First-principles data

PET-OMat-S (machine-learned potential) run on K2PdMg2Cl8 (C2/m) (remark: without LO-TO splitting) finished: ω_max(Γ) = 362 cm-1
GGA-PBEsol run on RbO (Immm) (remark: without LO-TO splitting) finished: ω_max(Γ) = 842 cm-1; vs experimental value: highest zone-centre phonon 782 cm⁻¹ (powder, Raman)
HSE run on CaScSb (P4/nmm) (remark: without LO-TO splitting) finished: ω_max(Γ) = 245 cm-1
GGA-PBEsol run on Sr2Sc3InO8 (Cm), ε_biax = +1.5% in the (100) plane (remark: without LO-TO splitting) finished: ω_max(Γ) = 629 cm-1
PET-OMat-S (machine-learned potential) run on TiCuFeAl (F-43m) (remark: without LO-TO splitting) finished: ω_max(Γ) = 305 cm-1
GGA-PBEsol run on marcasite FeTe2 (Pnnm), at 1.5 gigapascals (remark: without LO-TO splitting) finished: ω_max(Γ) = 284 cm-1
GGA-PBEsol run on W2V2CN3 (Cmmm) (remark: without LO-TO splitting) finished: ω_max(Γ) = 776 cm-1
r²SCAN run on Pt2Si3 (P6_3/mmc) (remark: has imaginary modes; without LO-TO splitting) finished: ω_max(Γ) = 345 cm-1
GGA-PBEsol run on Mg4ScAg (P4/mmm) (remark: without LO-TO splitting) finished: ω_max(Γ) = 249 cm-1
r²SCAN run on ZnGa2Se2S2 (C2) (remark: without LO-TO splitting) finished: ω_max(Γ) = 343 cm-1
HISS run on Ca4ZnO5 (I4), applied [001]–[110] shear of +1.8% (remark: without LO-TO splitting) finished: ω_max(Γ) = 473 cm-1
BEEF-vdW run on PbCdSSe (P63mc) (remark: without LO-TO splitting) finished: ω_max(Γ) = 261 cm-1
r2SCAN+D3(BJ) run on HgGaSSe (R3m) (remark: without LO-TO splitting) finished: ω_max(Γ) = 302 cm-1
r2SCAN+rVV10 run on Ag2WS4 (P-42m) (remark: without LO-TO splitting) finished: ω_max(Γ) = 447 cm-1
PET-OMat-S (machine-learned potential) run on SrNiZn2 (R3m) (remark: without LO-TO splitting) finished: ω_max(Γ) = 217 cm-1
r2SCAN+U run on Cu2Ti3O8 (C2/m) (remark: without LO-TO splitting) finished: ω_max(Γ) = 707 cm-1